Task: estimate the HSE06 hybrid DFT result for RaPdO2 (space group Cmcm).
Answer: calculated least direct gap 3.50 eV

Q: What does PBEsol with the coupling to phonons give for WRe2B (space group Cmcm)?
A: The Sommerfeld coefficient γ is 5.54 mJ/(mol K²).

Task: estimate the DFT (PBEsol) result for Ta2WC3 (space group C2/m) (external pressure of 10 GPa).
Answer: calculated band gap 0.00 eV

Q: What does r2SCAN meta-GGA give for TlBa2SbO6 (space group Fm-3m)?
A: The density is 7.76 g/cm³, the energy above competing phases is -56 meV/atom and the cohesive energy is 4.68 eV/atom.

Task: estimate the r²SCAN+rVV10 result for Na2MgSnS4 (space group P2/m).
Answer: volume 20.0 Å³ per atom

Task: estimate the DFT (PBEsol) result for cubic aluminium phosphide ((001) biaxial strain, ε = +2%).
Answer: calculated band gap 1.23 eV
Experimentally, unstrained AlP (F-43m) has a band gap of 2.45 eV (300 K).

Task: estimate the DFT (PBEsol) result for cubic tripotassium bismuthide (remark: doubtful: the gap is so narrow that the bands may be inverted).
Answer: mean electron mass 0.04 electron masses

Task: estimate the DFT (PBE) result for cubic dimagnesium germanide (external pressure of 1.5 GPa).
Answer: longitudinal speed of sound in a polycrystal 6.113 km/s, transverse speed of sound in a polycrystal 3.811 km/s and elastic Debye temperature 450.5 K
Measurements on Mg2Ge (Fm-3m) at ambient pressure find a Debye temperature of 363 K.

Task: estimate the rVV10 result for In2B2N3As (space group Pmm2) (remark: doubtful).
Answer: lattice constant b 6.969 Å

Q: What does revTPSS give for antifluorite dirubidium selenide (space group Fm-3m) ((001) biaxial strain, ε = -2.25%)?
A: The volume is 43.0 Å³ per atom.
Experimentally, unstrained Rb2Se (Fm-3m) has a volume of 42.97 Å³/atom (diffraction).

Q: What does r2SCAN meta-GGA give for CuInCl4 (space group P2/m) (remark: doubtful)?
A: The hole mass (harmonic mean over directions) is 4.456 m_e.

Task: estimate the r²SCAN with spin-orbit coupling result for In2GaAsTe3 (space group Pmm2).
Answer: share of the conduction edge's spins on one axis in r2SCAN 100 %, spin splitting at the conduction edge in r2SCAN 130 meV, share of the valence edge's spins on one axis in r2SCAN 100 %, spin splitting at the valence edge in r2SCAN 106 meV and Rashba coefficient of the conduction edge in r2SCAN 2.91 eV Å